Values from experiment

When NdPPd (P63/mmc, 6 atoms per cell, 293 K, diffraction) is measured, the unit cell volume is 117.2 Å³.
When LaC2 (CaC2 type, tetragonal, I4/mmm, Z = 2) is measured, the unit cell volume is 100.8 Å³.
When ZnSe (wurtzite, P63mc, Z = 2) is measured, the unit cell volume is 91.07 Å³.
When Cs2V4O9 (P42/m, Z = 2, X-ray diffraction) is measured, the unit cell volume is 493.7 Å³.